First-principles data

crystal  space group  method  remark  result  observed
Al1 B2 Bi1 O6  C2  r²SCAN  -  vibrational entropy (50 K) 20 J/(mol K); vibrational entropy (100 K) 56 J/(mol K); vibrational entropy (200 K) 122 J/(mol K); vibrational entropy (298 K) 177 J/(mol K); vibrational entropy (600 K) 305 J/(mol K); vibrational entropy (1000 K) 418 J/(mol K)  -
Mo4 Na4 O16 U1  I4₁/a  r2SCAN+U  -  isochoric heat capacity (50 K) 102 J/(mol K); isochoric heat capacity (100 K) 248 J/(mol K); isochoric heat capacity (200 K) 403 J/(mol K); isochoric heat capacity (298 K) 480 J/(mol K); isochoric heat capacity (600 K) 572 J/(mol K); isochoric heat capacity (1000 K) 602 J/(mol K)  -
Ca3AlO  Pm-3m  GGA-PBEsol  -  lowest optical phonon at the zone centre (negative if imaginary) 147.3 cm⁻¹; mean linear thermal expansion coefficient at 300 K 15.14 10⁻⁶/K; mean Grüneisen parameter at 300 K 1.403; heat capacity at constant pressure at 300 K 119.40 J/(mol K); entropy at 298.15 K 148.15 J/(mol K)  -
Hf3Cu4Ga2  C2/m  r²SCAN  -  energy above hull 54 meV/atom; cohesive energy 4.80 eV/atom; states at Fermi level 0.52 per eV per atom; unenhanced Sommerfeld coefficient 11.07 mJ/(mol K²); density 10.91 g/cm³; formation energy with spin-orbit coupling -0.316 eV/atom  -
C1 Ga6 Nb10  P3̄1m  r²SCAN  -  energy above hull 0.0 meV/atom; cohesive energy 5.73 eV/atom; states at Fermi level 0.61 per eV per atom; unenhanced Sommerfeld coefficient 24.5 mJ/(mol K²); density 8.25 g/cm³  -
amorphous Hf45Y28Al27 oxide  -  r2SCAN+rVV10  a learned potential made the glass  vibrational entropy at 300 K 2.29 k_B per atom; zero-point energy 71.0 meV/atom  -
Ag1 Co1 Ti4  P4/mmm  PBEsol+DMFT  -  electronic heat capacity coefficient γ 14.982 mJ/(mol K²)  -
Sc6Au2ON  Fm-3m  r²SCAN  -  energy above hull 32 meV/atom; cohesive energy 5.39 eV/atom; states at Fermi level 0.91 per eV per atom; unenhanced Sommerfeld coefficient 21.5 mJ/(mol K²); density 6.91 g/cm³; formation energy with spin-orbit coupling -1.553 eV/atom  -
Np2 Si4 Tc3  P2₁/c  r²SCAN  -  energy above hull 0.0 meV/atom; cohesive energy 5.78 eV/atom; states at Fermi level 0.55 per eV per atom; unenhanced Sommerfeld coefficient 11.61 mJ/(mol K²); density 9.65 g/cm³; formation energy with spin-orbit coupling -0.643 eV/atom  -
I1 Ni1 Se2  C2/m  r2SCAN+rVV10  -  energy above hull 45 meV/atom; cohesive energy 3.16 eV/atom; states at Fermi level 0.44 per eV per atom; unenhanced Sommerfeld coefficient 4.20 mJ/(mol K²); density 5.42 g/cm³; formation energy with spin-orbit coupling -0.216 eV/atom  -
spinel lithium molybdate (Li2MoO4)  -  r2SCAN, harmonic, at constant volume  -  harmonic heat capacity at 298 K by r2SCAN 130.9 J/(mol K)  Li2MoO4 (R-3): heat capacity = 132.4 J/(mol K) (298.15 K, low-temperature calorimetry)
Ga3 Ge1 La1  Cmcm  r²SCAN  -  energy above hull 97 meV/atom; cohesive energy 3.71 eV/atom; states at Fermi level 0.37 per eV per atom; unenhanced Sommerfeld coefficient 4.35 mJ/(mol K²); density 6.65 g/cm³  -